{"formula": "tetragonal gallium antimonate", "sg": "I41md", "xc": "r2SCAN+rVV10", "volume [Å³/atom]": 10.7}
{"formula": "monoclinic diindium pentatelluride", "sg": "C2/m", "xc": "LDA", "volume [Å³/atom]": 31.6, "experimental value": "In2Te5 (C2/c): volume = 35.19 Å³/atom (diffraction)"}
{"formula": "triclinic Cu1 In3 Te5", "sg": "P1", "xc": "r2SCAN+rVV10", "volume [Å³/atom]": 33.1}
{"formula": "monoclinic Cu2 Ni1 O2", "sg": "C2/c", "xc": "r2SCAN+U", "volume [Å³/atom]": 12.5}
{"formula": "SrCaPtAu", "sg": "C2", "xc": "r2SCAN", "volume [Å³/atom]": 25.9}
{"formula": "cubic ordered Al0.25Ga0.75N", "sg": "P-43m", "xc": "PBEsol", "volume [Å³/atom]": 11.1}
{"formula": "trigonal Br2 N1 Sc2", "sg": "P-3m1", "xc": "r2SCAN+rVV10", "volume [Å³/atom]": 18.9}
{"formula": "tetragonal Ca2 O7 Sr1 Ti2", "sg": "I4/mmm", "xc": "r2SCAN", "volume [Å³/atom]": 12.2}
{"formula": "YNb0.35Ta0.65O4", "sg": "C2/c", "case": "random substitutional alloy", "xc": "r2SCAN", "volume [Å³/atom]": 12.3}
{"formula": "Ba2CuWO6", "sg": "I4/mmm", "xc": "r2SCAN+U", "volume [Å³/atom]": 13.5, "experimental value": "Ba2CuWO6 (I4/m): volume = 13.37 Å³/atom (diffraction)"}
{"formula": "orthorhombic zirconium pentatelluride", "sg": "Cmcm", "xc": "rev-vdW-DF2", "volume [Å³/atom]": 33.5}
{"formula": "orthorhombic As1 Ba1 Ge1 P1", "sg": "I212121", "xc": "SOGGA11", "volume [Å³/atom]": 26.9}
{"formula": "SmPd2Ga", "sg": "Pnma", "xc": "r2SCAN", "volume [Å³/atom]": 18.7}
{"formula": "orthorhombic Ca1 Ir1 La1 Zn1", "sg": "Amm2", "xc": "r2SCAN", "volume [Å³/atom]": 24.6}
{"formula": "BaSrMgSi2O7", "sg": "P21", "xc": "r2SCAN", "volume [Å³/atom]": 14.5}
{"formula": "orthorhombic Ag1 Ir4 La6", "sg": "Cmcm", "xc": "r2SCAN", "volume [Å³/atom]": 28.4}
{"formula": "TiRh4", "sg": "I4/mmm", "xc": "HSE06", "volume [Å³/atom]": 14.0}
{"formula": "monoclinic lead telluride", "sg": "Cm", "xc": "r2SCAN+rVV10", "volume [Å³/atom]": 35.2, "experimental value": "PbTe (Fm-3m): volume = 29.18 Å³/atom (diffraction)"}
{"formula": "K2Pb3ThF12", "sg": "P-6", "xc": "r2SCAN", "volume [Å³/atom]": 15.7}
{"formula": "monoclinic Au9 Ni1 Pt2", "sg": "C2/m", "xc": "HSE12", "volume [Å³/atom]": 16.6}
{"formula": "tetragonal Mo1 Re2 Si5", "sg": "P4/mmm", "case": "no spin", "xc": "r2SCAN", "volume [Å³/atom]": 13.1}
{"formula": "tetragonal Na2 Se4 Sn1 Zn1", "sg": "I-42m", "xc": "r2SCAN", "volume [Å³/atom]": 24.3}
{"formula": "rhombohedral Be1 S3 Se2 Zn4", "sg": "R3m", "xc": "r2SCAN", "volume [Å³/atom]": 19.8}
{"formula": "filled skutterudite BaRu4As12", "xc": "r2SCAN", "volume [Å³/atom]": 18.6}
{"formula": "orthorhombic H1 La2 Li1 O3", "sg": "Immm", "xc": "MACE-MPA-0 (machine-learned potential)", "volume [Å³/atom]": 12.5}
{"formula": "trigonal Hf1 In1 N1 Zr1", "sg": "P-3m1", "xc": "MACE-MPA-0 (machine-learned potential)", "volume [Å³/atom]": 17.2}
{"formula": "cubic Ca4 Rh1", "sg": "Pm-3m", "xc": "r2SCAN", "volume [Å³/atom]": 34.9}
{"formula": "NbRu5Ge4", "sg": "P4/mmm", "xc": "PET-OMat-S (machine-learned potential)", "volume [Å³/atom]": 14.4}
{"formula": "MgCdSeS", "sg": "Pmm2", "case": "-2.25% biaxial strain in the (001) plane", "xc": "r2SCAN", "volume [Å³/atom]": 19.9}
{"formula": "rhombohedral Cr3 S4", "sg": "R-3", "xc": "PBEsol", "volume [Å³/atom]": 15.5, "experimental value": "Cr3 S4 (C2/m): volume = 15.71 Å³/atom (diffraction)"}
{"formula": "cubic Cr4 Ga1 Ni1 S8", "sg": "F-43m", "xc": "r2SCAN", "volume [Å³/atom]": 17.3}
{"formula": "tetragonal Cu1 Mg4 O5", "sg": "I4/mmm", "xc": "r2SCAN+U", "volume [Å³/atom]": 9.3}